First-principles data

Calculations on LuRe2 (P6_3/mmc) with r2SCAN yield a calculated band gap Eg of 0.00 eV.
With HSE06, we obtain for KLiCeBr6 (P-31c) a calculated band gap Eg of 2.67 eV.
With HSE06, we obtain for Cs2TiSeS2 (Cmcm) a calculated band gap Eg of 2.18 eV.
With r2SCAN, we obtain for In4Al2N3P3 (P3m1) (on the lattice of In4Al2N3As3) a calculated band gap Eg of 0.00 eV.
Calculations on montroydite (mercury(II) oxide) with sX-LDA yield a calculated band gap Eg of 1.92 eV. In the lab, it shows a band gap of 2.2 eV.
Calculations on FeNi2Pd5 (Pbam) with r2SCAN yield a calculated band gap Eg of 0.00 eV.
With r2SCAN, we obtain for Zr2V3Mn (R-3m) a calculated band gap Eg of 0.00 eV.
Calculations on YIrO5 (C2/c) with HSE06 yield a calculated band gap Eg of 0.71 eV.
With r2SCAN, we obtain for Ti6ZnAl (P4/mmm) a calculated band gap Eg of 0.00 eV.
Calculations on NaBaClF2 (P4mm) with r2SCAN yield a calculated band gap Eg of 6.26 eV.
Calculations on ZnAl2S4 (zinc thioaluminate) (R-3m) with GW (G₀W₀@r²SCAN) yield a calculated band gap Eg of 2.84 eV. In experiments on ZnAl2S4 (spinel, Fd-3m), the band gap is 3.42 eV.
With HSE06, we obtain for CdTi4ON2 (P-6m2) a calculated band gap Eg of 0.00 eV.
Calculations on LuTe (P-6m2) with HISS yield a calculated band gap Eg of 0.00 eV.
Calculations on Ir5NiGe4 (Pm) with BEEF-vdW yield a calculated band gap Eg of 0.00 eV.
Calculations on ScNbO4 (scandium niobate) (C2/c) with HSE06 yield a calculated band gap Eg of 4.92 eV. Experiment gives ScNbO4 (P2/c) an optical gap of 4.8 eV (from a fit with excitons, not a Tauc plot, at room temperature, by diffuse reflectance, on a powder).
Calculations on MnCN2 (manganese carbodiimide) (R-3m) with HSE06 yield a calculated band gap Eg of 3.33 eV. Experiment gives MnCN2 (R-3m) a band gap of 3.4 eV (powder, 295 K, N K-edge X-ray emission and absorption).
Calculations on C18H14Cl2N2O2 (P-1) with HSE06 yield a calculated band gap Eg of 4.20 eV.
Calculations on YGe3 (P-62m) with r2SCAN yield a calculated band gap Eg of 0.00 eV.
With HSE06, we obtain for C21H14O2Se (P1) a calculated band gap Eg of 3.10 eV.
Calculations on Cs2NiU3O12 (R-3m) with HSE06 yield a calculated band gap Eg of 2.29 eV.
With HSE06, we obtain for TlMgTiCl6 (Cc) a calculated band gap Eg of 2.67 eV.
Calculations on CsVO2(SeO3) (P2_1) with HSE06 yield a calculated band gap Eg of 4.50 eV.
With LDA, we obtain for dry ice (carbon dioxide) a calculated band gap Eg of 6.82 eV.
Calculations on SeOF2 (P21/m) (at 3 GPa) with r²SCAN+D4 yield a calculated band gap Eg of 4.26 eV.